First-principles data

r2SCAN run on Sr2Ni2Zn3 in C2/m, monoclinic finished: unscreened plasma energy of free electrons = 4.04 eV, least unscreened plasma energy over polarisations = 3.00 eV, lowest plasmon = 10.84 eV, plasmonic quality −ε1/ε2 at 633 nm = 0.41, sunlight absorbed by an opaque piece = 38 %, daylight through a 10 nm film = 37 %
PBEsol run on Pb5HgS6 in C2/m, monoclinic, -1.6% (001) biaxial strain finished: mean electron mass = 0.20 electron masses
r²SCAN+rVV10 run on melt-quenched amorphous Ge31As11Sb16Se42 (remark: a learned potential made the glass) finished: density = 4.962 g/cm³, Young's modulus = 28.085 GPa, mean coordination = 2.943, mean bond length = 2.528 Å, formation energy = -0.084 eV/atom
r²SCAN with HSE06 band edges run on Y3ScO6 in Cmc2_1, orthorhombic, nitrogen on the oxygen site (N_O), on the 4a site, fractional coordinates 0, 0.48, 0.83 finished: unpaired electrons (charge +3) = 2, unpaired electrons (charge +2) = 1, unpaired electrons (charge +1) = 0.00, unpaired electrons (charge 0) = 1, unpaired electrons (charge -1) = 0.00
r²SCAN+rVV10 run on CuZnMnSnSe4 in I-4, at 300 K finished: lattice thermal conductivity within one 100 nm grain (a) = 1.1 W/(m K), lattice thermal conductivity within one 100 nm grain (b) = 1.1 W/(m K), lattice thermal conductivity within one 100 nm grain (c) = 0.72 W/(m K)
r2SCAN run on Pd8PtAl2 in C2/m, monoclinic finished: mean interband ε2 from 800 to 2500 nm = 53
HSE06 run on orthorhombic MgGeN2 in Pna21 finished: calculated band gap = 4.1 eV [measured: MgGeN2 (Pna21): band gap = 4.28 eV (film, optical transmittance)]
r²SCAN+rVV10 run on Sc4Te5S in C2/m finished: wavelength (dip in reflectance) = 440 nm, reflectance (dip in reflectance) = 30 %
r²SCAN+rVV10 run on CaO(100) [Fm-3m]/BaTiO3(110) [P4mm] finished: shortest distance across = 2.28 Å
r²SCAN with spin–orbit coupling run on Cd4ZnO5 in R3m, rhombohedral (remark: The undoped crystal's own electrons and holes change the coefficient by 10 μV/K or more up to 10¹⁹ per cm³ at 300 K, up to 10²⁰ at 600 K and up to 10²⁰ at 900 K, and the second set's often at heavier doping and lower temperature too. Those values, of which some even have their sign reversed, hang on the gap, and on giving electrons and holes the same relaxation time. r2SCAN usually makes a gap too narrow) finished: undoped Seebeck coefficient with scattering by density of states (300 K) = -123 μV/K, undoped Seebeck coefficient with scattering by density of states (600 K) = -65 μV/K, undoped Seebeck coefficient with scattering by density of states (900 K) = -51 μV/K
DD-RSH-CAM run on NaZnP in P4/nmm, tetragonal, aluminum on the zinc site (Al_Zn) finished: transition level above valence band (+1/0) = 2.14 eV, transition level below conduction band (+1/0) = 0.02 eV
r2SCAN run on LaZn deposited on c-BN(110) finished: interface energy = 2.32 J/m²
r2SCAN run on Ca2Pd6Sn in C2/m, monoclinic finished: shear modulus = 33.2 GPa, Young's modulus = 90.3 GPa, Poisson ratio = 0.36, density = 8.10 g/cm³, hydrostatic bulk modulus = 106 GPa, universal anisotropy index = 0.58
r2SCAN run on LaRu2 in P6_3/mmc, hexagonal finished: colour CIELAB (L*) = 83, colour CIELAB (a*) = 2, colour CIELAB (b*) = 2, colour CIELAB (C*) = 3
r2SCAN run on Y3Au2In in P4/mmm, tetragonal finished: permittivity at 633 nm (ε1) = -2.0, permittivity at 633 nm (ε2) = 14
r²SCAN+rVV10 run on Ag2PbPdBr8 in P2/m, monoclinic finished: unscreened plasma energy of free electrons = 1.15 eV, least unscreened plasma energy over polarisations = 0.51 eV, lowest plasmon = 2.20 eV, width of clear window above plasmon = 0.00 eV, sunlight absorbed by an opaque piece = 68 %, daylight through a 10 nm film = 70 %